DFT results

At the r2SCAN+rVV10 level, Sr2BaTe3 in #164 shows a pressure coefficient of the band gap dE_g/dP of -65.8 meV/GPa, a calculated band-gap deformation potential dE_g/d ln V of 2.31 eV, a calculated aV (lowest direct gap) of 1.89 eV and a B of 35.1 GPa. In the lab, SnS (Pnma) shows a thermal conductivity of 2.42 W/(m K) (single crystal, 300 K, light flash and DSC). At the Boltzmann equation in PET-MAD, on a structure that the potential relaxed and DFT didn't level, stannous sulfide in #198 (temperature: 300) shows a mean phonon thermal conductivity κph at room temperature from the Peierls-Boltzmann equation with a learned interatomic potential of 2.65 W/m-K, a lattice thermal conductivity along the most conductive direction at room temperature from the Boltzmann transport equation with a machine-learned potential of 2.65 W/m-K, a Boltzmann-transport lattice thermal conductivity κl along the poorest-conducting direction at room temperature from a machine-learned force field of 2.65 W/m-K, a ratio of κL along the most conductive direction to that along the least conductive at room temperature (Boltzmann transport, ML interatomic potential) of 1.00, an isotopically pure mean κL at room temperature (MLIP, BTE) of 2.68 W/m-K and a MLIP-predicted mean relative line width of the phonon modes at room temperature from the Peierls-Boltzmann equation of 2.09 %. At the WC level, Ba2S3 in Cmc21 shows a volume per atom of 28.5 A^3/atom. At the r2SCAN shifted to the HSE06 gap level, rubidium hexafluorobismuthate in #132 shows a refractive index in the long-wavelength limit of 1.46, an optical permittivity ε_opt of 2.13, a refractive index n (λ = 589 nm) of 1.47, a double refraction at long wavelengths of 0.005, a double refraction for 589 nm light of 0.005 and a νd of 47. According to DFT-HSE06, aluminum on the hafnium site (Al_Hf) in Hf2N2S in #71 (remark: further charges may be stable) has a (3+/−) thermodynamic transition level above the valence band edge of 0.33 eV and a (3+/−) thermodynamic transition level below the conduction band edge of 2.88 eV. According to DFT-r2SCAN, brannerite-type ZnV2O6 in C2/m has an optical permittivity ε_opt of 5.31, an ionic contribution to the dielectric constant of 13.6, a refractive index (RI) of 2.30, a n_max − n_min of 0.273, a reflectance in the transparent region below the gap of 0.156 and an electronic dipole polarizability of 14.1 Å³ per formula unit. According to r2SCAN+U, RhZnCuO4 in #74 has an on-site magnetic moment m_Cu of 0.63 Bohr magnetons and an on-site magnetic moment m_Rh of -0.43 Bohr magnetons. At the r2SCAN shifted to the HSE06 gap level, magnesium imide in #175 shows an E_onset (direct absorption, α = 1/μm) of 3.58 eV, a calculated offset of the absorption onset above the band gap of 0.07 eV, an E_onset (direct absorption, α = 10/μm) of 4.55 eV, an optical absorption coefficient for vertical transitions at a wavelength of 589 nm of 0.00 per μm and an ideal solar cell efficiency for a 0.5 μm thick absorber with direct absorption only of 0.9 %. At the r2SCAN+U level, RhMnTeO6 in #163 (at 300 K) shows a 50% quantile of the κL-weighted phonon frequency distribution of 76 cm⁻¹ and a 90% quantile of the κL-weighted phonon frequency distribution of 174 cm⁻¹. According to DFT-r2SCAN, AlRuSc2 in #123 has an electric field gradient Vzz at Sc of 2.25 ×10²¹ V/m², a (Vxx − Vyy)/Vzz at the Sc site of 0.46, an absolute value of eQV_zz/h at the scandium nucleus of 12.0 MHz, a highest Sc NQR frequency of 2.51 MHz, an electric field gradient Vzz at Ru of -1.13 ×10²¹ V/m² and a (Vxx − Vyy)/Vzz at the Ru site of 0.00. According to DFT-r2SCAN, Ga2Pd3Sc in #194 has an E_f of -0.82 eV atom⁻¹. According to DFT-r2SCAN, Co3La2 in #43 has an electric field gradient Vzz at La of -11.6 ×10²¹ V/m², a (Vxx − Vyy)/Vzz at the La site of 0.77, an absolute value of eQV_zz/h at the lanthanum nucleus of 57.8 MHz and a highest La NQR frequency of 11.6 MHz. At the r2SCAN+rVV10 shifted to the HSE06 gap level, BaAgTlCl6 in #149 shows a refractive index in the long-wavelength limit of 1.83, an optical permittivity ε_opt of 3.36, a refractive index n (λ = 589 nm) of 1.89, a double refraction at long wavelengths of 0.019, a double refraction for 589 nm light of 0.025 and an E_onset (direct absorption, α = 1/μm) of 2.74 eV. At the r2SCAN0 level, AlScYLaO6 in #146 shows a calculated band gap of 7.15 eV. According to DFT-r2SCAN, BaZrGe3O9 in P-6c2 (remark: signs depend on the cell's orientation) has an electronic term of the EO tensor element r22 of 0.01 pm/V. At the r2SCAN+rVV10 with HSE06 band edges level, iodine on the selenium site (I_Se) in InSe3 in #1 (site 1a at 0.56 0.9 0.86) shows a (+/−) thermodynamic transition level above the valence band edge of 0.91 eV and a (+/−) thermodynamic transition level below the conduction band edge of 0.50 eV. At the r2SCAN+rVV10 level, C5H8F4N2O in #15 shows a vibrational free energy F_vib at T = 50 K of 195 meV/atom, a vibrational free energy F_vib at T = 100 K of 193 meV/atom, a vibrational free energy F_vib at T = 200 K of 186 meV/atom, a vibrational free energy F_vib at T = 298 K of 176 meV/atom, a vibrational free energy F_vib at T = 600 K of 123 meV/atom and a vibrational free energy F_vib at T = 1000 K of 15 meV/atom. According to DFT-r2SCAN, Sn4CuAuNi2 in #149 has a ρ_calc of 9.466 g/cm^3, an average nearest-neighbor distance of 2.580 Å, an a of 7.051 Å and a c of 10.42 Å. According to DFT-HSE06, V6O in #162 (on the lattice of Fe6O) has a density of states N(E) averaged over approximately EF ± 0.2 eV of 0.941 states/eV per atom. According to r2SCAN with HSE06 band edges, Li on Zn's site in AgZnPO4 in P21/c (in the growth that favours it most) (remark: further charges may be stable) has a formation energy with the Fermi level at midgap of 0.46 eV. According to r2SCAN+rVV10, TlScSn2Br8 in P-1 has an electric field gradient Vzz at Tl of -11.8 ×10²¹ V/m², a (Vxx − Vyy)/Vzz at the Tl site of 0.68, an electric field gradient Vzz at Sc of 2.06 ×10²¹ V/m², a (Vxx − Vyy)/Vzz at the Sc site of 0.27, an absolute value of eQV_zz/h at the scandium nucleus of 10.9 MHz and a highest Sc NQR frequency of 2.33 MHz. According to r2SCAN+SOC, AlScCO in #166 (remark: The undoped crystal's own electrons and holes change the coefficient by 10 μV/K or more up to 10¹⁸ per cm³ at 600 K and up to 10¹⁹ at 900 K, and the second set's often at heavier doping and lower temperature too. Those values hang on the gap, and on giving electrons and holes the same relaxation time. r2SCAN usually makes a gap too narrow. HSE06 gives these bands a gap of 1.18 eV) has an intrinsic thermopower at room temperature of -76 uV/K, an intrinsic thermopower at 600 K of -36 uV/K and an intrinsic thermopower at 900 K of -19 uV/K. According to r2SCAN+rVV10 with HSE06 band edges, an orthorhombic AlGaN2(100) [wurtzite (11-20)]/cubic Si(110) stack, fit 2 has a valence band offset Ev(film) − Ev(substrate) of -2.39 eV and a conduction band offset Ec(film) − Ec(substrate) of 0.884 eV. At the DFT-r2SCAN level, a dilute solid solution of zirconium in D03 WTa3 (remark: it replaces W) shows a ΔH_soln (at solute saturation) of 0.60 eV and a volume change ΔV of 6.6 Å³ per solute atom. At the PET-MAD-S 1.6 (machine-learned potential) level, Cd2Be2STe3 in P3m1 (remark: without LO-TO splitting) shows a highest-frequency Γ mode without LO–TO splitting of 509 cm⁻¹. At the r2SCAN shifted to the HSE06 gap level, CeLi8O6 in #148 shows an E_onset (direct absorption, α = 1/μm) of 4.93 eV, a calculated offset of the absorption onset above the band gap of 0.34 eV, an E_onset (direct absorption, α = 10/μm) of 5.12 eV, an optical absorption coefficient for vertical transitions at a wavelength of 589 nm of 0.00 per μm and an ideal solar cell efficiency for a 0.5 μm thick absorber with direct absorption only of 0.0 %. At the DFT-r2SCAN level, LaIrAuGe2 in P4/nmm shows a ρλ product along the least favorable axis of 21.4 ×10⁻¹⁶ Ω m². At the DFT-r2SCAN level, Ga2ZnNi3 in #123 shows a volume per atom of 11.8 A^3/atom. According to DFT-r2SCAN, perovskite IrSrO3 has a net spin moment of 0.20 Bohr magnetons per atom. At the DFT-HSE06 level, ZnCdMgO3 in #164 (-2% uniaxial strain along [0001]) shows a calculated minimum direct energy gap of 2.783 eV. At the r2SCAN+rVV10 level, NaCl-type TmN(100) on a hexagonal GaN(11-20) substrate shows a W_sep of 1.20 J m⁻², a shortest distance across the interface of 2.05 Å and a dipole potential step across the interface of -1.32 eV. At the DFT-r2SCAN level, sodium tetrahydridogallate in #63 shows a pressure coefficient of the band gap dE_g/dP of -6.7 meV/GPa, a calculated band-gap deformation potential dE_g/d ln V of 0.10 eV and a B of 15.5 GPa.